Calculated properties

r2SCAN predicts that RhZn₂Ga (P6₃/mmc, No. 194) has a wavelength (dip in reflectance) of 550 nm and a reflectance (dip in reflectance) of 42 %.
r²SCAN+rVV10 predicts that the SnS(100)/BaO₂(001) interface has a work of separation of 0.574 J/m², a shortest distance across of 1.88 Å and an interface dipole of -0.0502 eV.
r²SCAN+rVV10 gives Sc₃InO₄Cl₂Br₂ (Fmm2, No. 42) (remark: doubtful: it includes the strain energy of another functional's geometry) an energy of mixing from Sc2O2ClBr and In2O2ClBr in the Pmm2 structure of 18.41 meV/atom.
r²SCAN+rVV10 predicts that the (102) surface of Zn4TeSe2S (I-4) (against: TiO2) has a surface semilocal ionisation energy of 5.80 eV and a surface semilocal electron affinity of 3.95 eV.
RPA@r²SCAN predicts that AgHS (Aem2) has a formation energy of -0.15 eV per atom.
r2SCAN predicts that Ce₃CI₅ (P1̄, No. 2) has a net magnetic moment of 0.00 μB per atom.
PBEsol predicts that diniobium carbide (Pnnm, No. 58) has a volume of 13.7 Å³ per atom.
r2SCAN gives BaAg₂TiF₈ (P2/m, No. 10) an electron Frohlich coupling of 12.6, a hole Frohlich coupling of 16.3 and a mean longitudinal polar phonon of 36 meV.
r2SCAN predicts that europium iron arsenide (I4/mmm, No. 139) has a nearest neighbours (Fe–As) of 2.42 Å and a nearest neighbours (Eu–As) of 3.24 Å.
HSE06 predicts that ordered Cs₀.₆Li₀.₄Br (Imm2, No. 44) has a calculated band gap of 5.61 eV.
r²SCAN+SOC gives W₂MnB₂ (Immm, No. 71) a spin magnetisation of 0.45 T.
As measured, C18H10Cl2N2O4 (P21/c) at ambient pressure has a volume of 10.73 Å³/atom (305 K, diffraction). PET-MAD-S 1.6+D3(BJ) (machine-learned potential) gives C₁₈H₁₀Cl₂N₂O₄ (P2₁/c, No. 14) (under 2 GPa pressure) a volume of 9.2 Å³ per atom.
r2SCAN gives ScPd5Ge (P4/mmm) a net magnetic moment of 0.00 μB per atom.
r2SCAN gives the (101) surface of BiZr2O2 (I4/mmm) (ending in half a plane of Bi over O) an outer atoms move out from slab middle (Bi) of -0.01 Å.
TM gives Hf₂Zr₃VN₆ (P6̄2m, No. 189) a density of states within about 0.4 eV of the Fermi level of 0.338 states/eV per atom, a spin polarisation near the Fermi level of 7.53 % and a largest spin moment on one atom of 0.986 μB.
r²SCAN+SOC predicts that electrons in barium carbide (C2/c, No. 15) has a highest power factor over relaxation time (with a coefficient of at least 100 microvolt per K, 900 K) of 21 ×10¹⁰ W/(m K² s).
r²SCAN+rVV10 predicts that the MgO(100)/Ca₄As₂O(001) interface has a work of separation of 0.61 J/m², a shortest distance across of 2.47 Å and an interface dipole of -0.64 eV.
r²SCAN+rVV10 gives AgIn₂AsS₂ (I4̄m2, No. 119) (remark: may be too low, without LO-TO splitting) a highest phonon frequency of 312 cm-1.
r2SCAN gives La₄BiAs₂Te (P2/m, No. 10) a density of states within about 0.4 eV of the Fermi level of 0.330 states/eV per atom.
Experiment gives HfN (B1, Fm-3m) a Debye temperature of 421 K (calorimetric, computed per mole of metal atoms, not per mole of all atoms, low-temperature specific heat). r2SCAN gives hafnium nitride (P6₃/mmc, No. 194) (NiAs-type starting geometry) a transverse speed of sound in a polycrystal of 3.241 km/s and an elastic Debye temperature of 468.3 K.
HSE06 predicts that EuYbI4 (P2/m) has a calculated layer band gap of 2.93 eV.
HSE06 with r²SCAN's spin-orbit shift predicts that GeH on BiOBr has a calculated lower sheet's gap of 3.083 eV and a calculated upper sheet's gap of 1.952 eV.
r²SCAN+rVV10 predicts that ordered La₂BiSb₀.₅P₀.₅ (P2/m, No. 10) has a calculated band gap of 0.00 eV.
r2SCAN predicts that ZrNbZn₄ (F4̄3m, No. 216) has an elastic constant (C11) of 240 GPa, an elastic constant (C12) of 77.2 GPa and an elastic constant (C44) of 73.2 GPa.
r²SCAN+rVV10 predicts that Ba(H₂S)(SH)₂ (Pmc2₁, No. 26) has an electrons per atom (filled shells, Ba 5p) of 6.0, a band centre from the valence band top (filled shells, Ba 5p) of -11.24 eV, an electrons per atom (filled shells, H 1s) of 0.6, a band centre from the valence band top (filled shells, H 1s) of -4.98 eV, an electrons per atom (filled shells, S 3p) of 4.9 and a band centre from the valence band top (filled shells, S 3p) of -1.76 eV.
r²SCAN+rVV10 predicts that VSe₃ (P2₁/m, No. 11) (remark: may be too low, without LO-TO splitting) has a highest phonon frequency of 342 cm-1.
r2SCAN predicts that CuAgZnAl (P4mm, No. 99) has an elastic constant (C11) of 157 GPa, an elastic constant (C12) of 98.1 GPa, an elastic constant (C13) of 117 GPa, an elastic constant (C33) of 113 GPa, an elastic constant (C44) of 81.4 GPa and an elastic constant (C66) of 77.7 GPa.
r2SCAN predicts that Cu₃NbTeSe₃ (R3m, No. 160) has a rms displacement along one axis at 298 K (Cu) of 0.119 Å, a rms displacement along one axis at 298 K (Nb) of 0.082 Å, a rms displacement along one axis at 298 K (Te) of 0.101 Å and a rms displacement along one axis at 298 K (Se) of 0.101 Å.
r2SCAN gives ScMnFe(001) (Imma, No. 74) (outermost layer Sc, subsurface 2 Mn and, on the other side, outermost layer 2 Fe, subsurface Sc) a mean surface energy of 1.88 J/m² and a mean tensile surface stress averaged over directions of 0.0 N/m.
rVV10 predicts that substitutional Ir on the Sn site in CdI2-type tin diselenide (substituted fraction x = 1/9) has a substitution energy of -0.27 eV.
r²SCAN+rVV10 gives amorphous Ge18Sb6Se76 (remark: a learned potential made the glass; its conductivities tend to be high) a Cahill-Pohl minimum thermal conductivity at 300 K of 0.25 W/(m K), a Cahill-Pohl minimum thermal conductivity at high temperature of 0.25 W/(m K), a longitudinal speed of sound of 2.11 km/s and a transverse speed of sound of 1.14 km/s.
r2SCAN predicts that Mg₂ZnO₃ (Immm, No. 71) has a density of 4.75 g/cm³, an energy above competing phases of 30 meV/atom and a cohesive energy of 4.73 eV/atom.